Simulation summary

Task: estimate the r2SCAN result for IrPt3 [Pmmm].
Answer: lowest zone-center optical phonon frequency (negative if imaginary) 78.36 cm^-1, mean linear thermal expansivity at 300 K 8.400 10⁻⁶/K, Grüneisen constant γ at 300 K 2.701, constant-pressure heat capacity (Cp) at 300 K 102.72 J/(mol K) and entropy at 298.15 K 161.60 J/(mol K)

Q: What does r2SCAN give for AuMoHf2 [P4/mmm, #123]?
A: The energy above the ground-state hull is 0.0 meV/atom, the cohesive energy is 5.83 eV/atom, the electronic density of states at the Fermi level N(E_F) is 0.72 per eV per atom, the bare electronic specific heat coefficient γ is 6.84 mJ/(mol K²), the density is 14.41 g/cm^3 and the SOC-corrected formation energy is -0.404 eV/atom.

Task: estimate the r2SCAN result for amorphous Mo60Y24Ti16 (remark: a learned potential made the glass).
Answer: vibrational entropy at 300 K 4.39 k_B per atom and zero-point energy per atom 27.8 meV/atom

Q: What does PBEsol+DMFT give for MnCo4Fe [P6/mmm, #191] (uniaxially strained by -2.4% along [0001])?
A: The electronic specific-heat coefficient γ is 61.44 mJ/(mol K²).

Q: What does PBEsol+DMFT give for InCoTiHf [P4mm, #99]?
A: The electronic specific-heat coefficient γ is 14.328 mJ/(mol K²).

Task: estimate the r2SCAN+U result for Cu3MnP4O16 [Pm, #6].
Answer: energy above the ground-state hull 70 meV/atom, electronic density of states at the Fermi level N(E_F) 0.07 per eV per atom, bare electronic specific heat coefficient γ 3.8 mJ/(mol K²) and density 3.44 g/cm^3

Q: What does r2SCAN give for AuNiS2 [P63/mmc, #194]?
A: The energy above the ground-state hull is 0.0 meV/atom, the cohesive energy is 3.84 eV/atom, the electronic density of states at the Fermi level N(E_F) is 0.38 per eV per atom, the bare electronic specific heat coefficient γ is 3.56 mJ/(mol K²), the density is 7.56 g/cm^3 and the SOC-corrected formation energy is -0.335 eV/atom.

Q: What does r2SCAN+rVV10 give for 4Ha-NbSe2?
A: The C_V at 50 K is 19.2 J/(mol K), the C_V at 100 K is 46.8 J/(mol K), the C_V at 200 K is 65.4 J/(mol K), the C_V at 298 K is 70.5 J/(mol K), the C_V at 600 K is 73.8 J/(mol K) and the C_V at 1000 K is 74.4 J/(mol K).
In the lab, NbSe2 (P63/mmc) shows a heat capacity of 73.52 J/(mol K) (298.15 K).

Q: What does PBEsol+DMFT give for NiSbSn [R-3m, #166] ((0001) in-plane biaxial strain of -1.5%)?
A: The electronic specific-heat coefficient γ is 4.395 mJ/(mol K²).

Task: estimate the PBEsol+DMFT result for V2NbP [Cmcm, #63] ((001) in-plane biaxial strain of -3%).
Answer: electronic specific-heat coefficient γ 5.532 mJ/(mol K²)

Task: estimate the r2SCAN result for Nb5RhIr4 [P4/mmm].
Answer: energy above the ground-state hull 14 meV/atom, cohesive energy 7.17 eV/atom, electronic density of states at the Fermi level N(E_F) 0.77 per eV per atom, bare electronic specific heat coefficient γ 18.2 mJ/(mol K²), density 14.05 g/cm^3 and SOC-corrected formation energy -0.559 eV/atom

Q: What does PBEsol+DMFT give for IrRh [Pmmn]?
A: The electronic specific-heat coefficient γ is 5.442 mJ/(mol K²).

Q: What does PBEsol+DMFT give for RuLaGe [P4/nmm, #129]?
A: The electronic specific-heat coefficient γ is 5.700 mJ/(mol K²).

Q: What does r2SCAN+rVV10 give for Ir3La8Te4Se [R-3m, #166]?
A: The energy above the ground-state hull is 17 meV/atom, the cohesive energy is 5.82 eV/atom, the electronic density of states at the Fermi level N(E_F) is 0.68 per eV per atom, the bare electronic specific heat coefficient γ is 25.6 mJ/(mol K²), the density is 7.73 g/cm^3 and the SOC-corrected formation energy is -1.470 eV/atom.

Q: What does r2SCAN give for InRhRu2Sc4 [R-3m, #166]?
A: The energy above the ground-state hull is 64 meV/atom, the cohesive energy is 5.26 eV/atom, the electronic density of states at the Fermi level N(E_F) is 0.61 per eV per atom, the bare electronic specific heat coefficient γ is 11.44 mJ/(mol K²) and the density is 7.05 g/cm^3.

Q: What does r2SCAN give for DyFeGe2 [P21/m]?
A: The energy above the ground-state hull is 83 meV/atom, the electronic density of states at the Fermi level N(E_F) is 0.47 per eV per atom, the bare electronic specific heat coefficient γ is 4.44 mJ/(mol K²), the density is 8.33 g/cm^3 and the total magnetization excluding 4f moments is 0.00 μB per formula unit.

Q: What does r2SCAN give for AlPd8Fe2 [C2/m, #12]?
A: The energy above the ground-state hull is 29 meV/atom, the cohesive energy is 4.47 eV/atom, the electronic density of states at the Fermi level N(E_F) is 0.50 per eV per atom, the bare electronic specific heat coefficient γ is 12.9 mJ/(mol K²) and the density is 10.36 g/cm^3.

Task: estimate the r2SCAN result for Ga2AgS4 [P-42m, #111].
Answer: energy above the ground-state hull 98 meV/atom, cohesive energy 3.46 eV/atom, electronic density of states at the Fermi level N(E_F) 0.58 per eV per atom, bare electronic specific heat coefficient γ 9.59 mJ/(mol K²) and density 4.02 g/cm^3

Q: What does r2SCAN give for CuNiHf [Cmmm, #65]?
A: The energy above the ground-state hull is 63 meV/atom, the cohesive energy is 5.28 eV/atom, the electronic density of states at the Fermi level N(E_F) is 0.34 per eV per atom, the bare electronic specific heat coefficient γ is 2.40 mJ/(mol K²), the density is 11.61 g/cm^3 and the SOC-corrected formation energy is -0.319 eV/atom.

Task: estimate the PBEsol+DMFT result for Ni5Si [C2/m].
Answer: electronic specific-heat coefficient γ 28.182 mJ/(mol K²)

Q: What does PBEsol+DMFT give for C54 TiSi2 [Fddd] (-2.4% uniaxial strain along [100])?
A: The electronic specific-heat coefficient γ is 2.901 mJ/(mol K²).
In experiments on TiSi2 (Fddd), the Sommerfeld coefficient is 3.36 mJ/(mol K²) (from 1.6 to 22 K, from the heat capacity, on a single crystal).

Task: estimate the PET-OMat, harmonic, on a structure that the potential relaxed and DFT didn't result for FeGeS2 [C222, #21].
Answer: upper-to-lower edge frequency ratio of the lowest phonon band gap (machine-learning potential, 1 if no gap) 1.05, ZPE (MLIP) 36.1 meV/atom and MLIP vibrational entropy S_vib at 298 K 125.6 J/(mol K)

Q: What does r2SCAN give for Rh2PtCu [R3m]?
A: The energy above the ground-state hull is 73 meV/atom, the cohesive energy is 5.13 eV/atom, the electronic density of states at the Fermi level N(E_F) is 1.25 per eV per atom, the bare electronic specific heat coefficient γ is 11.76 mJ/(mol K²), the density is 14.08 g/cm^3 and the SOC-corrected formation energy is -0.017 eV/atom.

Task: estimate the r2SCAN result for Ag5Sb3 [Cmmm, #65].
Answer: energy above the ground-state hull 145 meV/atom, cohesive energy 2.60 eV/atom, electronic density of states at the Fermi level N(E_F) 0.33 per eV per atom, bare electronic specific heat coefficient γ 6.24 mJ/(mol K²), density 8.92 g/cm^3 and SOC-corrected formation energy 0.148 eV/atom

Q: What does r2SCAN give for In5Au2Y4 [P2/m, #10]?
A: The energy above the ground-state hull is 60 meV/atom, the cohesive energy is 3.91 eV/atom, the electronic density of states at the Fermi level N(E_F) is 0.56 per eV per atom, the bare electronic specific heat coefficient γ is 14.4 mJ/(mol K²), the density is 8.02 g/cm^3 and the SOC-corrected formation energy is -0.714 eV/atom.

Task: estimate the r2SCAN result for SnInAgS4 [Imma, #74].
Answer: vibrational entropy S_vib at T = 50 K 30.8 J/(mol K), vibrational entropy S_vib at T = 100 K 81.9 J/(mol K), vibrational entropy S_vib at T = 200 K 168.7 J/(mol K), vibrational entropy S_vib at T = 298 K 230.3 J/(mol K), vibrational entropy S_vib at T = 600 K 347.2 J/(mol K) and vibrational entropy S_vib at T = 1000 K 435.4 J/(mol K)

Q: What does r2SCAN give for Al7Ga4Pu3 [C2/m, #12]?
A: The energy above the ground-state hull is 0.0 meV/atom, the cohesive energy is 3.72 eV/atom, the electronic density of states at the Fermi level N(E_F) is 0.54 per eV per atom, the bare electronic specific heat coefficient γ is 17.9 mJ/(mol K²), the density is 7.52 g/cm^3 and the SOC-corrected formation energy is -0.405 eV/atom.

Q: What does PBEsol+DMFT give for GaRu8 [I4/mmm, #139]?
A: The electronic specific-heat coefficient γ is 20.025 mJ/(mol K²).

Task: estimate the r2SCAN result for Zn17ScCa [R3m, #160].
Answer: energy above the ground-state hull 19 meV/atom, cohesive energy 1.84 eV/atom, electronic density of states at the Fermi level N(E_F) 0.24 per eV per atom, bare electronic specific heat coefficient γ 10.8 mJ/(mol K²) and density 6.83 g/cm^3

Task: estimate the r2SCAN result for Gd2SrO4 [Fd-3m, #227].
Answer: vibrational entropy S_vib at T = 50 K 15.4 J/(mol K), vibrational entropy S_vib at T = 100 K 49.7 J/(mol K), vibrational entropy S_vib at T = 200 K 119.0 J/(mol K), vibrational entropy S_vib at T = 298 K 174.3 J/(mol K), vibrational entropy S_vib at T = 600 K 286.3 J/(mol K) and vibrational entropy S_vib at T = 1000 K 373.1 J/(mol K)

Task: estimate the r2SCAN result for Ga5Mn2Ti [I4/mmm, #139].
Answer: energy above the ground-state hull 10 meV/atom, cohesive energy 3.47 eV/atom, electronic density of states at the Fermi level N(E_F) 0.31 per eV per atom, bare electronic specific heat coefficient γ 5.92 mJ/(mol K²) and density 7.24 g/cm^3

Q: What does r2SCAN give for AlCu3Y2Ge4 [P-4m2, #115]?
A: The energy above the ground-state hull is 47 meV/atom, the cohesive energy is 4.40 eV/atom, the electronic density of states at the Fermi level N(E_F) is 0.11 per eV per atom, the bare electronic specific heat coefficient γ is 2.7 mJ/(mol K²) and the density is 6.59 g/cm^3.